Computed values

| compound | symmetry | system | method | remark | result | measured |
|---|---|---|---|---|---|---|
| Cd2 S4 Sn1 | I-42m, No. 121 | - | r2SCAN | - | cell volume per atom 27 A^3/atom | - |
| galena (PbS) | - | Mo_i | r2SCAN+rVV10 with HSE06 band edges | further charges may be stable | no. of unpaired electrons for defect charge +4 2; no. of unpaired electrons for defect charge +3 3; no. of unpaired electrons for defect charge +2 4 | - |
| Ag2 In1 O4 Sc1 | P-3m1, No. 164 | holes | r2SCAN with spin–orbit coupling | The undoped crystal's own electrons and holes change the coefficient by 10 μV/K or more up to 10¹⁸ per cm³ at 900 K, and the second set's often at heavier doping and lower temperature too. Those values hang on the gap, and on giving electrons and holes the same relaxation time. r2SCAN usually makes a gap too narrow. HSE06 gives these bands a gap of 2.16 eV | Seebeck coefficient (1e+18 cm⁻³ doping, 300 K) 701 μV K⁻¹; Seebeck coefficient (1e+19 cm⁻³ doping, 300 K) 502 μV K⁻¹; Seebeck coefficient (1e+20 cm⁻³ doping, 300 K) 307 μV K⁻¹; Seebeck coefficient (1e+21 cm⁻³ doping, 300 K) 129 μV K⁻¹ | - |
| Cl1 H2 O2 Tm1 | P2_1/m, No. 11 | at 300 K | r2SCAN+rVV10 | - | median group velocity of heat-carrying phonons along the direction of highest thermal conductivity 1.9 km s⁻¹; median lifetime of heat-carrying phonons along the direction of highest thermal conductivity 6.5 ps | - |
| Au1 Pd1 Zr4 | P4/mmm, No. 123 | - | PBEsol | - | lowest zone-center optical phonon frequency (negative if imaginary) 60.95 cm⁻¹ | - |
| ZrZnIn | Cmmm | - | r2SCAN | - | maximum ρλ over the transport axes 29.5 ×10⁻¹⁶ Ω m² | - |
| Mn1 O12 Sn1 Ti4(100) surface | Cmmm, No. 65 | on: anion | r2SCAN+U | - | E_ads(H) on an anion -2.88 eV | - |
| Ba3 Pt2 Zn1 | Pnma, No. 62 | - | r2SCAN | - | maximum ρλ over the transport axes 82.5 ×10⁻¹⁶ Ω m² | - |
| TiV2Si6 | C222 | (001) surface, 19.1 Å film | r2SCAN+D3(BJ)-ATM | - | work function 4.2 eV | - |
| amorphous Sb23Ge16Se61 | - | - | r2SCAN with HSE06's shift | a learned potential made the glass | refractive index at 1550 nm 2.895 | - |
| Gd1 O4 Ta1 | P2/c, No. 13 | - | PET-OMat-S (machine-learned potential) | - | lowest zone-center optical phonon frequency (negative if imaginary) 97.62 cm⁻¹ | - |
| Cs1 H1 O4 Se1 | P2_1/c, No. 14 | - | r2SCAN | - | calculated minimum direct energy gap 4.70 eV | - |
| Ir2 Mn1 W1 | P4/mmm, No. 123 | - | r2SCAN | metallic, and in good metals electrons carry most of the heat | B/G ratio 1.62; longitudinal wave velocity 5.29 km s⁻¹; transverse speed of sound 3.08 km s⁻¹; average elastic wave velocity v_m 3.41 km s⁻¹; Debye temperature 421 K; κ_L,min 1.1 W m-1 K-1 | - |
| RbCdIrCl6 | P312 | - | HSE06 | - | a-axis lattice constant 6.571 angstrom; unit-cell edge length c 7.300 angstrom; mass density 3.667 g/cm3; average nearest-neighbor distance ⟨d_NN⟩ 2.490 angstrom; shortest nearest-neighbor distance 2.348 angstrom | - |
| F6 Hf1 Ni1 | R-3, No. 148 | - | r2SCAN+U | - | spacing between the uppermost valence band and the next one of like spin 0.00 eV | - |
| Ta2PtSe2S4 | C2/m | - | r2SCAN+rVV10 | - | calculated monolayer band gap 0.00 eV | - |
| Co1 Ni7 Si8(010) surface | P-1, No. 2 | Si termination above Ni, Si, Ni, Ni, Si and Co | r2SCAN | - | displacement of surface silicon atoms away from the middle of the slab -0.67 angstrom | - |
| Ag1 Ni3 | Pm-3m, No. 221 | on the lattice of Ni3In | r2SCAN | - | net magnetic moment μ 0.5 μB per atom | - |
| zinc-blende CuCl | F-43m | - | r2SCANh | - | elastic stiffness coefficient c33 61.8 GPa; elastic stiffness coefficient c44 13.4 GPa; elastic stiffness coefficient c66 13.4 GPa | C44 13.6 GPa (single crystal, 300 K) |
| O7 Pb1 Zr3 | P2_1/m, No. 11 | electrons | HSE06 with spin–orbit coupling | - | Seebeck coefficient (1e+18 cm⁻³ doping, 900 K) -655 μV K⁻¹; Seebeck coefficient (1e+19 cm⁻³ doping, 900 K) -457 μV K⁻¹; Seebeck coefficient (1e+20 cm⁻³ doping, 900 K) -261 μV K⁻¹; Seebeck coefficient (1e+21 cm⁻³ doping, 900 K) -78 μV K⁻¹ | - |
| Pu1 Rb2 Se4 Sn1 | P2/m, No. 10 | - | r2SCAN+rVV10 | - | shortest Pu–Se distance 2.83 angstrom; shortest Sn–Se distance 2.95 angstrom; shortest Rb–Se distance 3.39 angstrom | - |
| Cs2 I4 Te1 | I4/mmm, No. 139 | - | r2SCAN+D4 | - | lowest zone-center optical phonon frequency (negative if imaginary) 13.44 cm⁻¹; average high-frequency dielectric constant 3.686; polarization-averaged long-wavelength refractive index 1.920 | - |
| IrNb4S8 | P63/mmc | - | r2SCAN | - | Ir 5d partial density of states at the Fermi level per eV per Ir atom 0.40; Nb 4d partial density of states at the Fermi level per eV per Nb atom 0.41; S 3p partial density of states at the Fermi level per eV per S atom 0.095 | - |
| Bi2Sn2O7(110) [Fd-3m] covered by ZrSe3(001) [P2_1/m] | - | - | r2SCAN+rVV10 | - | interfacial work of separation 0.263 J/m²; minimum distance across the interface d_min 3.01 angstrom; dipole-induced potential shift at the interface -0.612 eV | - |